When mobile holes (h⁺) in stephanite (Ag$_5$SbS$_4$) is calculated with r²SCAN with spin–orbit coupling (remark: The undoped crystal's own electrons and holes change the coefficient by 10 μV/K or more up to 10¹⁸ per cm³ at 900 K, and the second set's often at heavier doping and lower temperature too. Those values hang on the gap, and on giving electrons and holes the same relaxation time. r2SCAN usually makes a gap too narrow. HSE06 gives these bands a gap of 1.54 eV), the highest power factor over relaxation time (300 K) is 12 ×10¹⁰ W/(m K² s), the highest power factor over relaxation time (600 K) is 23 ×10¹⁰ W/(m K² s) and the highest power factor over relaxation time (900 K) is 30 ×10¹⁰ W/(m K² s).
When monoclinic AuSe (gold monoselenide) (space group C2/c) is calculated with DFT (r2SCAN), the unscreened plasma energy of free electrons is 4.88 eV, the least unscreened plasma energy over polarisations is 2.01 eV, the lowest plasmon is 11.72 eV, the sunlight absorbed by an opaque piece is 51 % and the width of hyperbolic range is 1.78 eV.
When interstitial H in Mg2InSbN4 (space group Pmn21) is calculated with hybrid DFT (HSE06), the transition level above valence band (+1/0) is 2.21 eV and the transition level below conduction band (+1/0) is 0.03 eV.
We ran r²SCAN+rVV10 on orthorhombic Ac$_2$SiO$_4$Te (010) (space group Pbcm) and found that its surface semilocal ionisation energy is 5.05 eV and its surface semilocal electron affinity is 1.97 eV.
When monoclinic BaLaCoO$_4$ (space group Cm) is calculated with r²SCAN+U, the plasma frequency is 2.08 eV, the rms Fermi velocity is 4.41 ×10⁵ m/s, the resistivity times mean free path is 51.2 ×10⁻¹⁶ Ω m², the lowest plasma frequency is 0.59 eV, the highest plasma frequency is 2.52 eV and the resistivity times mean free path along best axis is 35.0 ×10⁻¹⁶ Ω m².
We ran DFT (r2SCAN) on hexagonal Pd$_6$In$_2$Sb (space group P$\bar{6}$2m) (remark: metallic, and in good metals electrons carry most of the heat) and found that its bulk over shear modulus is 4.09, its longitudinal sound speed is 4.07 km/s, its transverse sound speed is 1.75 km/s, its mean sound speed is 1.97 km/s, its Debye temperature is 228 K and its minimum lattice thermal conductivity is 0.64 W/(m K).
When a sheet of TaSnPt2Se8 (space group Pm) (1 layer) is calculated with rVV10, the cleavage energy is 0.44 J/m2.
We ran DFT (PBEsol) on the (10-13) surface of Tl2SnS2 (space group P-3m1) and found that its surface energy is 0.20 J/m2.
When cubic Cs$_2$KYH$_6$ (space group Fm$\bar{3}$m) is calculated with an estimate of Ce³⁺'s light (r²SCAN+U ΔSCF and a learned potential's force constants), the estimated Stokes shift of Ce³⁺ is 0.23 eV and the estimated width of each of Ce³⁺'s two emission bands at 300 K is 311 meV.
When orthorhombic BaGdFe$_2$O$_5$ (space group Pmma) is calculated with r²SCAN+U, the gap slope with pressure is -20.7 meV/GPa, the calculated gap slope with log volume is 2.80 eV, the calculated least direct gap slope with log volume is 2.93 eV, the log moment slope with log volume is 0.10 and the hydrostatic bulk modulus is 135 GPa.
We ran r²SCAN with HSE06 band edges on a missing aluminum atom in hexagonal ScAlCO (space group P6$_3$mc) (defect formation energy minimized over growth conditions) (remark: further charges may be stable) and found that its formation energy with Fermi level in mid gap is 5.14 eV.
We ran hybrid DFT (HSE06) on rhombohedral Mg$_3$V$_2$O$_8$ (magnesium orthovanadate) (space group R$\bar{3}$m) and found that its lattice thermal conductivity along a at 300 K by the Boltzmann equation in HSE06 is 6.51 W/(m K), its lattice thermal conductivity along b at 300 K by the Boltzmann equation in HSE06 is 6.51 W/(m K), its lattice thermal conductivity along c at 300 K by the Boltzmann equation in HSE06 is 8.38 W/(m K), its free path beyond which half of the heat is carried at 300 K by the Boltzmann equation in HSE06 is 25.2 nm, its mean lattice thermal conductivity with one isotope of each element at 300 K by the Boltzmann equation in HSE06 is 7.18 W/(m K) and its share of the heat-carrying phonons' scattering that is by four-phonon collisions at 300 K by the Boltzmann equation in HSE06 is 5.7 %.
We ran r²SCAN+rVV10 on monoclinic Ge$_5$Se$_6$ (space group C2/m) and found that its volume is 22.3 Å³/atom.
We ran DFT (r2SCAN) on orthorhombic BaMg$_2$O$_3$ (space group Immm) and found that its electron Frohlich coupling is 2.64, its electron polaron binding is 154 meV, its electron polaron mass is 0.99 m_e, its hole Frohlich coupling is 3.81, its hole polaron binding is 224 meV and its hole polaron mass is 3.2 m_e.
When triclinic Pm$_3$AgO$_6$ (space group P$\bar{1}$) is calculated with DFT (r2SCAN), the field gradient Vzz (Ag) is 2.18 ×10²¹ V/m² and the field gradient's asymmetry (Ag) is 0.80.
When orthorhombic CaCu$_2$AlSi (space group Imm2) is calculated with DFT (r2SCAN), the states at the Fermi level is 0.37 per eV per atom.